First-principles data

AgRh(CO3)2 in R-3 was studied in an optimally tuned hybrid (PBE-based), where its tuned SR EXX fraction equals 45.5 % and its Wannier function spread (tuning orbital) equals 0.88 Å².
LiMn2O4 (lithium manganese oxide) in #74 was studied in r2SCAN+U, where its volumetric mass density equals 4.26 g/cm3. Measurements on LiMn2O4 (spinel, Fd-3m) find a density of 4.1 g/cm³.
CaI2O8 in #3 was studied in DFT-HSE06, where its calculated Eg (direct) equals 3.39 eV.
VTl2LiBr6 in #12 was studied in r2SCAN+rVV10, where its volumetric mass density equals 5.59 g/cm3, its energy relative to competing phases equals 2 meV atom⁻¹ and its crystal binding energy relative to isolated atoms equals 3.22 eV/atom.
Within GFN1-xTB (tight binding), wurtzite BP in P63mc (+1% biaxial strain in the (0001) plane) (remark: without LO-TO splitting) is found to have a highest phonon wavenumber at q = 0 (without LO–TO splitting) of 777 cm⁻¹. In experiments on unstrained BP (zinc blende, F-43m), the highest zone-centre phonon is 794 cm⁻¹ (300 K, Raman scattering).
Within DFT-r2SCAN, Co2K5S6 in #8 is found to have a volumetric mass density of 2.26 g/cm3, an energy relative to competing phases of 32 meV atom⁻¹ and a crystal binding energy relative to isolated atoms of 3.40 eV/atom.
Within PET-OMat-S (machine-learned potential), AlSb in F-43m (+0.75% uniaxial strain along [111]) is found to have a total energy per atom referenced to zero strain of 0.455 meV atom⁻¹ and a uniaxial normal stress (compression negative) of 0.650 GPa.
Within HSE (33% exact exchange) defect energies in mass action, a crystal of CdTe grown at anion share 1 and a temperature of 1000 °C, with lithium doping of 10^20.7 per cm³ is found to have a log10 p (cm^-3) of 19.25, a log10 of the compensating charge concentration in cm⁻³ of 20.08, a log10 dopant solubility [cm^-3] of 21.22 and a chemical potential excess over saturation of -0.0829 eV.
Within DFT-HSE06, ScFeMnO4 in #74 is found to have a site magnetic moment (max.) of 4.14 Bohr magnetons, a μ0M of 0.00 T and an energetic preference for ferromagnetism over the lowest-lying alternative ordering of -200 meV per magnetic atom.
W3Ru in Pm-3m was studied in DFT-PBEsol, where its volumetric mass density equals 17.79 g/cm3, its average nearest-neighbor distance equals 2.782 Å, its lattice parameter along the a axis equals 3.935 Å and its average nearest-neighbor distance at the 12-coordinate Ru site equals 2.782 Å.
Hf(SeO3)2 (hafnium selenite) in #12 (orbitals: Hf O Se) was studied in r2SCAN+rVV10, where its exfoliation energy equals 16.4 meV/Å², its Hf s-projected share of the highest occupied states of the isolated monolayer equals 0.0 %, its contribution of hafnium d orbitals to the top of the valence band of an isolated single layer equals 0.0 %, its O s-projected share of the highest occupied states of the isolated monolayer equals 0.0 %, its O p-projected share of the highest occupied states of the isolated monolayer equals 75 % and its Se s-projected share of the highest occupied states of the isolated monolayer equals 10 %.
Cd2Hg in #139 was studied in DFT-r2SCAN, where its volumetric mass density equals 10.32 g/cm3, its energy relative to competing phases equals -2 meV atom⁻¹, its crystal binding energy relative to isolated atoms equals 0.87 eV/atom and its DOS(EF) equals 0.28 per eV per atom.
BN (boron nitride) in #216 (under 6 GPa pressure) was studied in HSE06@PBE, where its calculated direct gap Eg,dir equals 10.70 eV. In experiments on BN (hexagonal layered, P63/mmc), the smallest direct gap is 6.36 eV (film, 300 K, photocurrent excitation spectroscopy).
Within DFT-PBE, Na4I3Cl in #221 is found to have an average ε∞ of 3.107, a mean long-wavelength refractive index of 1.763 and a refractive index difference ne − no of 0.000.
Within DFT-PBEsol, Al4AsP3 in P-43m (remark: doubtful) is found to have a static εr of 11.
Within PBEsol+D3, Hg2SSe in #115 (+1% biaxial strain parallel to (001)) is found to have a lowest optical phonon frequency at Γ (imaginary shown as negative) of 22.36 cm⁻¹.
Within DFT-r2SCAN, Y2CaGe in #166 (non-spin-polarized) is found to have an average volume per atom of 35 Å^3/atom.
Cu3Ba7H17 in #186 was studied in DFT-r2SCAN, where its calculated Eg (direct) equals 2.41 eV.
Within DFT (LDA), InScN2 in #123 (1/1 SL) is found to have a ΔEf of -1.1 eV/atom.
A sheet of SnCuO2 (-1.6% uniaxial strain along a shortest lattice vector) was studied in DFT-PBEsol, where its total energy per atom referenced to zero strain equals 2.028 meV atom⁻¹ and its 2D uniaxial stress σ (positive in tension) equals -1.049 N/m.
Within PBEsol+D3(BJ), CaF2 (calcium fluoride) in #225 (uniaxial strain ε = +1.5% along [001]) is found to have a total energy per atom referenced to zero strain of 1.314 meV atom⁻¹ and a uniaxial normal stress (compression negative) of 2.208 GPa.
AlGaInP3 in #156 (uniaxial strain ε = +2.4% along [0001]) was studied in DFT (LDA), where its average volume per atom equals 22 Å^3/atom.
Within r2SCAN+rVV10, Mn2OF2 in #164 is found to have an exfoliation energy of 26.5 meV/Å² and a non-dispersion part of the exfoliation energy of 9.4 meV/Å².
Sc3Cs5Sb2Te10 in #12 was studied in r2SCAN+D3, where its average volume per atom equals 37 Å^3/atom.
InPd6Po2 in #99 was studied in DFT-r2SCAN, where its volumetric mass density equals 10.98 g/cm3, its energy relative to competing phases equals 48 meV atom⁻¹, its crystal binding energy relative to isolated atoms equals 3.80 eV/atom and its DOS(EF) equals 0.51 per eV per atom.
B2NP in P3m1 was studied in rev-vdW-DF2, where its orientationally averaged effective hole mass (harmonic average) equals 0.333 m_0.
Within VASP (PBEsol with hybrid band edges), AlN:Mg (1% GaN, [Mg] = 10^15.8 cm⁻³, growth temperature 1250 °C, anion share 0.9) is found to have an acceptor level above the valence band maximum of 1.21 eV.
Na2Li3N15 in #12 was studied in DFT-HSE06, where its calculated energy band gap equals 5.2 eV.
MgTlLiTe2 in #131 was studied in DFT-r2SCAN, where its calculated energy band gap equals 1.7 eV.
Co4ZnO5 in #82 was studied in PBE+U, where its average volume per atom equals 12 Å^3/atom.
AlTh2LiSi2 in #187 was studied in DFT-r2SCAN, where its phonon-limited resistivity at 300 K along the most conductive direction (r2SCAN) equals 18.93 uOhm cm, its ratio of the largest to the smallest principal resistivity calculated with r2SCAN equals 3.35, its phonon-limited resistivity at 77 K from the Ziman formula (r2SCAN) equals 3.44 uOhm cm, its phonon-limited TCR at 300 K equals 0.39 % per K, its Drude momentum relaxation time at T = 300 K calculated with r²SCAN equals 24.9 fs and its plasma energy ħω_p (r2SCAN) equals 2.82 eV.
Within DFT-r2SCAN, Pd2Pb3 in P63/mmc is found to have a fraction of incident solar radiation absorbed by a flat surface of 25 %, a plasmonic quality factor −ε1/ε2 at 633 nm of 1.24, a reflectance (633 nm) of 77 %, a visible light transmission (VLT) at 10 nm film thickness of 26 %, a reflectance difference between polarizations at 633 nm of 13 points and an intermediate-to-maximum principal plasma frequency ratio of 1.